Computed values

Calculations on F5 N1 Sr4 (Immm) with r2SCAN yield an isochoric molar heat capacity at 50 K of 52 J/(mol K), an isochoric molar heat capacity at 100 K of 132 J/(mol K), an isochoric molar heat capacity at 200 K of 204 J/(mol K), an isochoric molar heat capacity at 298 K of 227 J/(mol K), an isochoric molar heat capacity at 600 K of 243 J/(mol K) and an isochoric molar heat capacity at 1000 K of 247 J/(mol K).

Calculations on Ge2 La6 Ni1 (P-62m) with r2SCAN yield an energy above hull (E_hull) of 34 meV per atom, an energy of cohesion of 4.55 eV atom⁻¹, a total DOS at the Fermi energy of 1.12 per eV per atom, an unenhanced Sommerfeld coefficient γ of 23.67 mJ/(mol K²) and a ρ of 6.78 g/cc.

With r2SCAN, we obtain for Ag3 Ga1 Y2 (Pmm2) an energy above hull (E_hull) of 48 meV per atom, an energy of cohesion of 3.68 eV atom⁻¹, a total DOS at the Fermi energy of 0.50 per eV per atom, an unenhanced Sommerfeld coefficient γ of 7.02 mJ/(mol K²) and a ρ of 7.34 g/cc.

When HfGa3 (I4/mmm) is measured, the formation enthalpy is -169 kJ/mol (by direct synthesis calorimetry). With r2SCAN, we obtain for HfGa3 (Pm-3m) an energy above hull (E_hull) of 43 meV per atom, an energy of cohesion of 4.09 eV atom⁻¹, a total DOS at the Fermi energy of 0.33 per eV per atom, an unenhanced Sommerfeld coefficient γ of 3.12 mJ/(mol K²), a ρ of 9.58 g/cc and a formation energy with SOC of -0.367 eV atom⁻¹.